Q: What does r2SCAN with hybrid band edges give for gallium nitride covered by ZrₓTi₁₋ₓO₂ (x = 0.8) (remark: a learned potential made the glass)?
A: The valence band offset (barrier for holes) is 1.035 eV.

Task: estimate the r2SCAN+D3(BJ) result for wurtzite indium monophosphide ([0001], [11̄00] shear strain component = +0.75%).
Answer: me* 0.08 m_e
When InP (P63mc) is measured, the electron mass is 0.078 m_e (nanostructure, along c, magneto-photoluminescence up to 29 T).

Q: What does DFT (r2SCAN) give for BaMgAu4Zn2 (space group R-3m)?
A: The reflectance at 450 nm is 65 %, the reflectance at 550 nm is 66 %, the reflectance at 633 nm is 77 % and the reflectance at 650 nm is 77 %.

Q: What does the bands' velocities (r2SCAN, with PBEsol's spin-orbit correction) give for orthorhombic YPtGe (space group Pnma)?
A: The ħω_p (r2SCAN, incl. any SOC correction) is 3.82 eV.

Q: What does r2SCAN+rVV10 give for YAuGeTe3 (space group Cmcm)?
A: The absorptive part of the interband relative permittivity at 3 eV is 22 and the absorptive part of the interband relative permittivity at 5 eV is 7.7.

Q: What does hybrid DFT (HSE06) give for a (112̄0)-oriented surface of trigonal Co₂NiAl₃ (space group P3m1) (film thickness 4.0 Å) (remark: doubtful: it includes the strain energy of another functional's geometry)?
A: The surface energy σ is 1.51 J m-2.

Task: estimate the DFT (r2SCAN) result for tetragonal Y₂Ni₄ZnAs₃ (space group P4̄m2).
Answer: small-sphere absorption in water over the 400–700 nm range 19 μm²/μm³ and small-sphere absorption in water over the 700–1350 nm range 8.1 μm²/μm³

Q: What does DFT (r2SCAN) give for monoclinic Rb₂AgHg (space group P2₁/m)?
A: The distance between the nearest silver and mercury atoms is 2.87 Å and the distance between the nearest rubidium and silver atoms is 3.65 Å.

Task: estimate the r2SCAN+rVV10 result for Hf₃AlN (001) [Cmcm] grown on AlGaAs₂ (112) [P4̄m2] [zincblende (110)].
Answer: closest atomic contact across the interface 2.61 Å and dipole potential step across the interface -0.517 eV

Q: What does DFT (r2SCAN) give for LaRhAl4Si2 (space group P4/mmm)?
A: The shear modulus of elasticity is 57.3 GPa, the modulus of elasticity in tension is 146 GPa, the transverse contraction ratio is 0.27, the D_calc is 4.64 g/cc, the B is 106 GPa and the universal anisotropy factor AU is 0.30.

Task: estimate the DFT (r2SCAN) result for B on Si's site next to B on Si's site in α-quartz SiO2 (space group P3221).
Answer: complex binding energy (positive means attraction) for (B(Si)-B(Si))′ formed from B(Si)′ + B(Si)× 0.59 eV and complex binding energy (positive means attraction) for (B(Si)-B(Si))′′ formed from B(Si)′ + B(Si)′ -1.34 eV

Task: estimate the DFT (PBEsol) result for HfCoGe2 (space group P4/nmm) (remark: without LO-TO splitting).
Answer: highest-frequency Γ mode without LO–TO splitting 310 cm^-1

Q: What does r2SCAN+U+rVV10 give for orthorhombic NH₄V(HPO₃)₂ (space group Cmc2₁)?
A: The hole effective mass along the b axis is 3.5 m_e and the a-axis hole effective mass is 11 m_e.

Task: estimate the DFT (r2SCAN) result for defect chalcopyrite mercury gallium sulfide (space group I4̄) (for T = 300 K).
Answer: 50% quantile of the κL-weighted phonon frequency distribution 26 cm^-1 and 90% quantile of the κL-weighted phonon frequency distribution 96 cm^-1

Task: estimate the DFT (r2SCAN) result for cubic Mg₁₆InAl₁₂ (space group I4̄3m).
Answer: mean Bader effective charge QB of Mg 1.35 e, mean Bader effective charge QB of In -0.31 e and mean Bader effective charge QB of Al -1.77 e

Q: What does DFT (r2SCAN) give for a random solid solution of Gd₂TiSnO₇ (space group Fd3̄m)?
A: The mean nearest-neighbour Ti–O distance is 1.97 Å and the mean nearest-neighbour Sn–O distance is 2.05 Å.